1. trilithium vanadate (Li3VO4) (space group P2/c), uniaxial strain ∥ [010]: -1%: sX-LDA computed lowest direct bandgap 3.885 eV; vs experiment: unstrained Li3VO4 (Pmn21): optical gap 3.87 eV (single crystal, UV-visible transmission edge)
2. Y3PtZn2 (space group P-3m1), neutral interstitial hydrogen atom, supercell of 36 atoms: DFT-HSE06 density of states N(E) averaged over approximately E_F ± 0.4 eV 0.456 states/eV per atom
3. TiWMoCr (space group F-43m): DFT-r2SCAN shortest Ti–Cr bond length 2.69 Å, shortest Ti–Mo bond length 2.69 Å, shortest W–Mo bond length 2.69 Å
4. KEr2Cu3Se5 (space group Cmcm): DFT-r2SCAN electron effective mass along the a axis 0.24 m₀, m_e* along b 0.91 m₀, electron m* (∥ c) 1.2 m₀
5. cadmium(II) telluride (CdTe), Va_Cd-mediated Li_Cd diffusion, q=-3: DFT-HSE06 (remark: The guest and the vacancy have formal charges of one sign, so they may repel, and be kept together only by the definition) ΔE_m for 3D migration 0.98 eV, energy of the highest-lying transition state in which the impurity atom moves 0.57 eV
6. Ti2FeIr2PdZn2 (space group P-4m2): DFT-PBEsol lowest zone-center optical phonon frequency (negative if imaginary) 97.03 1/cm
7. NaPtVO5 (space group C2/c): DFT-r2SCAN formation energy from the elements -1.73 eV/atom
8. Sc6As2TeS3 (space group C2/m): DFT-r2SCAN elastic modulus c44 84.2 GPa, elastic modulus c55 51.2 GPa, elastic modulus c66 47.3 GPa, elastic modulus c15 15.6 GPa, elastic modulus c25 -11.0 GPa, elastic modulus c35 -9.6 GPa
9. Fe5Rh6Ge (space group P2/m): DFT-HSE06 computed band gap 0.00 eV
10. silver metasilicate (Ag2SiO3) (space group P212121), nitrogen incorporated on the oxygen sublattice, 4a site at x = 0.2, y = 0.65, z = 0.71, in equilibrium with the competing phases the host would decompose into: r²SCAN with HSE06 band edges formation energy E_f of the defect with charge -1 for a Fermi level at the top of the valence band 5.75 eV
11. AgAuTeSe3 (space group P21/m): HSE06 with spin–orbit coupling relaxation-time-normalized electrical conductivity of the undoped crystal along its most conductive axis at 300 K 0.0066 ×10¹⁸ per Ω m s, relaxation-time-normalized electrical conductivity of the undoped crystal along its most conductive axis at 600 K 0.28 ×10¹⁸ per Ω m s, relaxation-time-normalized electrical conductivity of the undoped crystal along its most conductive axis at 900 K 1.3 ×10¹⁸ per Ω m s, undoped electrical conductivity over relaxation time along the second principal axis at 300 K 0.0055 ×10¹⁸ per Ω m s, undoped electrical conductivity over relaxation time along the second principal axis at 600 K 0.23 ×10¹⁸ per Ω m s, undoped electrical conductivity over relaxation time along the second principal axis at 900 K 1.1 ×10¹⁸ per Ω m s
12. CaLaPt8Ga2 (space group P6/mmm): DFT-r2SCAN unscreened free-carrier plasma energy ħω_p 3.81 eV, unscreened plasma energy (minimum over polarisation directions) 3.43 eV, lowest plasmon energy 22.51 eV, −ε′/ε″ (633 nm) 0.33, solar absorptance of an opaque sample 38 %, visible transmittance T_vis at a film thickness of 10 nm 23 %
13. Hf8Ru3Ni (space group P4/mmm): DFT-r2SCAN C33 218.7 GPa, C44 64.63 GPa, Hill-averaged Poisson ratio 0.297, longitudinal acoustic velocity (polycrystalline average) 4.255 km/s, transverse wave speed c_T in a polycrystalline solid 2.284 km/s, elastic Debye temperature θ_D 288.2 K
14. Mg2Ga3CrS8 (space group R-3m): DFT-r2SCAN average Bader volume of Mg 6.4 Å^3, average Bader volume of Ga 10.4 Å^3, average Bader volume of Cr 9.9 Å^3, average Bader volume of S 27.1 Å^3
15. SrMo2O2(P2O7)2 (space group P21/c), at a temperature of 300 K: r²SCAN+U cubic-to-harmonic force ratio in percent at classical thermal displacements 13, 4ph percentage of the scattering rate of heat-carrying modes 26, coherences' conductivity κ_C as a percentage of total lattice thermal conductivity 26
16. ScMgPt (space group Cmcm): DFT-r2SCAN elastic modulus c11 178 GPa, elastic modulus c12 97.3 GPa, elastic modulus c13 75.7 GPa, elastic modulus c22 131 GPa, elastic modulus c23 75.5 GPa, elastic modulus c33 154 GPa